Calculated properties

Formula  Symmetry  Case  Method  Remark  Result  experiment
PbPuBr6  C2/m  -  HSE06  -  calculated E_g^dir 1.56 eV  -
stannite-type InZn₂CuSe₄  -  Mg on the Cu site, in the growth that favours it most  r2SCAN with HSE06 band edges  -  formation energy ΔE_f with the Fermi level at the center of the bandgap 0.10 eV  -
amorphous Hf66Nb34 oxide  -  -  r2SCAN+rVV10  a learned potential made the glass  amorphous limit of thermal conductivity (Cahill–Pohl) at 300 K 0.87 W/(m K); high-temperature minimum thermal conductivity (Cahill model) 0.96 W/(m K); longitudinal elastic wave speed 4.70 km/s; transverse sound velocity 2.47 km/s  -
BaBiO(BO3)  Pnma  -  r2SCAN + spin-orbit coupling  -  r2SCAN gap with SOC 3.94 eV  -
cubic Al₃GaP₄  P4̄3m  -  r2SCAN  -  electric field gradient (EFG) V_zz at gallium nuclei 0.00 ×10²¹ V/m²; electric field gradient (EFG) V_zz at aluminum nuclei 0.00 ×10²¹ V/m²; electric field gradient (EFG) V_zz at phosphorus nuclei 2.24 ×10²¹ V/m²; electric field gradient asymmetry η at the phosphorus nucleus 0.00  -
wurtzite BP  -  -  r2SCAN  signs depend on the cell's orientation  clamped-ion electro-optic coefficient r13 -0.25 pm/V; clamped-ion electro-optic coefficient r51 -0.24 pm/V; clamped-ion electro-optic coefficient r33 0.25 pm/V  -
LaMg2Zn2  I4/mmm  -  r2SCAN  -  closest Zn–Zn contact distance 2.49 angstrom; NN Mg–Zn separation 2.80 angstrom; NN La–Zn separation 3.34 angstrom  -
trigonal InGeTaO₆  P3̄1c  electron transport  r2SCAN + spin-orbit coupling  -  maximum PF/τ at 300 K with a Seebeck coefficient of at least 100 μV/K in magnitude 2.7 ×10¹⁰ W/(m K² s); maximum PF/τ at 600 K with a Seebeck coefficient of at least 100 μV/K in magnitude 25 ×10¹⁰ W/(m K² s)  -
monoclinic CrV₃Zr₄Ge₄  C2/m  at 15 GPa  r2SCAN  -  min. optical phonon freq. at Γ (imag. as negative) 48.82 cm-1  -
I-42d ZnSnP2(100) on P-4m2 Ga2AsP(001) [zincblende (100)], fit 4  -  -  HSE06  not checked against measurements  valence band step from Ga₂AsP to ZnSnP₂ -0.14 eV; conduction band step from Ga₂AsP to ZnSnP₂ -0.18 eV  -
tetragonal InAu₈  I4/mmm  -1.5% uniaxial strain along [110]  r2SCAN  -  average transverse strain 0.733 %  -
orthorhombic TlLiBr₂  Cmcm  -  SevenNet-l3i5 (machine-learned potential)  -  min. optical phonon freq. at Γ (imag. as negative) -25.22 cm-1  -
ZrTeSe4  C2/m  -1.5% biaxial strain in the (100) plane  r2SCAN+D3(BJ)  doubtful  average electron effective mass 0.19 m0  -
monoclinic P₂S₇  P2₁/c  P-site vacancy, site 4e at 0.34 0.71 0.82, in the growth that favours it most  r2SCAN+rVV10 with HSE06 band edges  From another starting structure this defect rearranged the whole cell, so a lower form exists, its energies are upper limits, and its levels may be wrong  formation energy E_f of the defect with charge +1 for a Fermi level at the top of the valence band 0.02 eV; formation energy E_f of the defect with charge 0 for a Fermi level at the top of the valence band 1.28 eV; formation energy E_f of the defect with charge -1 for a Fermi level at the top of the valence band 2.81 eV  -
Ag24NbSb7S32  Cm  (100) surface  r2SCAN  -  γ_surf 0.18 J/m^2  -
triclinic Ni₉La₁₅O₃₂  P1  -  r2SCAN+U  -  formation enthalpy -2.90 eV/atom  -
tetragonal AgYSe₂ (100)  P4̄2₁m  16.6 Å film  PBEsol  -  calculated E_g^dir 1.080 eV  -
tetragonal NbCrMnO₆  P4₂nm  -  r2SCAN+U and HSE06  signs depend on the cell's orientation  piezoelectric stress coefficient e15 -0.47 C/m2; piezoelectric stress coefficient e31 -0.15 C/m2; piezoelectric stress coefficient e33 0.19 C/m2  -
YbTe  Fm-3m  -  SCAN  -  formation enthalpy -1.69 eV/atom  -
AgInP2Se6  P-31c  holes  r2SCAN + spin-orbit coupling  The undoped crystal's own electrons and holes change the coefficient by 10 μV/K or more up to 10¹⁹ per cm³ at 900 K, and the second set's often at heavier doping and lower temperature too. Those values hang on the gap, and on giving electrons and holes the same relaxation time. r2SCAN usually makes a gap too narrow. HSE06 gives these bands a gap of 1.42 eV  S (900 K, doping 1e+18 cm⁻³) 38 μV/K; S (900 K, doping 1e+19 cm⁻³) 558 μV/K; S (900 K, doping 1e+20 cm⁻³) 379 μV/K; S (900 K, doping 1e+21 cm⁻³) 184 μV/K  -
orthorhombic Zn₂NBr  Pna2₁  -  HSE06  -  calculated E_g^dir 3.38 eV; calculated band gap with SOC 3.35 eV  band gap = 3.28 eV
tetragonal CrBa₂O₃F (001)  P4/nmm  top layer F, then Ba  r2SCAN+U  -  local moment on the chromium atoms nearest the surface 2.31 Bohr magnetons  -
Rb2Ag2PuS4  C2/m  -  r2SCAN+rVV10  -  energy above the hull (EAH) 0.0 meV/atom; cohesive energy 3.90 eV/atom; theoretical density 5.59 g cm⁻³; formation energy with SOC -1.234 eV/atom  -
triclinic C₁₆H₈F₄I₂N₄  P1̄  -  r2SCAN+rVV10  -  elastic constant C44 11.5 GPa; elastic constant C55 13.0 GPa; elastic constant C66 24.4 GPa; elastic constant C14 -7.9 GPa; elastic constant C15 4.2 GPa; elastic constant C16 -14.6 GPa  -
C16H14S4  P21/c  -  r2SCAN+rVV10 shifted to the HSE06 gap  -  refractive index at 34° from [001] at a wavelength of 589 nm 1.69; refractive index at 589 nm in a direction 17° from the a axis 2.21; refractive index n_b at 589 nm 2.29  -
Pd7Pt3  C2/m  -  r2SCAN  -  calculated band gap with SOC 0.00 eV  -
K3TlU2Se6  C2/m  -  r2SCAN+rVV10  -  formation enthalpy -1.44 eV/atom  -
rhombohedral TiS₂  R3̄m  -  r2SCAN + spin-orbit coupling  The undoped crystal's own electrons and holes change the coefficient by 10 μV/K or more up to 10¹⁹ per cm³ at 300 K, up to 10²⁰ at 600 K and up to 10²⁰ at 900 K, and the second set's often at heavier doping and lower temperature too. Those values hang on the gap, and on giving electrons and holes the same relaxation time. r2SCAN usually makes a gap too narrow. HSE06 gives these bands a gap of 0.61 eV  ratio of electrical conductivity to relaxation time at 300 K without doping 0.28 ×10¹⁸ per Ω m s; ratio of electrical conductivity to relaxation time at 600 K without doping 3.0 ×10¹⁸ per Ω m s; ratio of electrical conductivity to relaxation time at 900 K without doping 8.6 ×10¹⁸ per Ω m s  -
monoclinic NbLi₃O₄  P2/c  at 300 K  r2SCAN  -  κ_L,a 3.3 W/(m K); κ_ph ∥ b 3.1 W/(m K); κ_ph ∥ c 4.2 W/(m K)  -
tetragonal FeCuLi₂O₄  I4̄m2  double counting: fixed, bands: pbesol, kelvin: 600  PBEsol+DMFT at 600 K with a fixed double counting  -  percentage of magnetic-ion-derived states at the poorer edge of the DMFT gap E_g, reported as 0 if E_g is zero or set by a wide band 0.00 %  -
VTiSn2C4  P3m1  on the lattice of HfTiSn2C4  PBEsol  -  min. optical phonon freq. at Γ (imag. as negative) 60.07 cm-1  -
Zn4Ga2MgAl  C2/m  1 + 1 superlattice  MACE-MPA-0 (machine-learned potential)  -  G_H 7.39 GPa; VRH Young's modulus 21.26 GPa; Voigt-Reuss-Hill Poisson ratio ν_VRH 0.438; polycrystalline longitudinal sound velocity 3.475 km/s; shear sound speed (polycrystalline) 1.157 km/s; Debye temperature from elastic constants 152.4 K  -